{"formula": "MgCl2", "sg": "P42/mnm", "case": "neutral Mg interstitial, under -1% of biaxial strain in the (001) plane, 24-atom cell", "xc": "HSE06@PBE", "calculated width of the largest electronic gap close to E_F [eV]": 3.030, "calculated E_gap (HOMO-LUMO) [eV]": 2.533, "experiment": "undoped MgCl2 (R-3m): band gap 9.2 eV"}
{"formula": "4H-SnS2", "case": "S-site Cl (Cl(S)) (site 2 of 2), substituted fraction x = 1/16", "xc": "r2SCAN", "calculated width of the largest electronic gap close to E_F [eV]": 1.302, "calculated E_gap (HOMO-LUMO) [eV]": 0.000, "experiment": "undoped SnS2 (4-layer polytype, P63mc): band gap 2.22 eV (optical absorption)"}
{"formula": "TiSiO4", "sg": "P321", "case": "Ag substituting for Si, 1 in 6", "xc": "LDA", "calculated width of the largest electronic gap close to E_F [eV]": 2.763, "calculated E_gap (HOMO-LUMO) [eV]": 0.427}
{"formula": "TiGaCl6", "case": "neutral Ti vacancy in a sheet, 32-atom cell", "xc": "HSE06", "calculated width of the largest electronic gap close to E_F [eV]": 3.249, "calculated E_gap (HOMO-LUMO) [eV]": 3.249}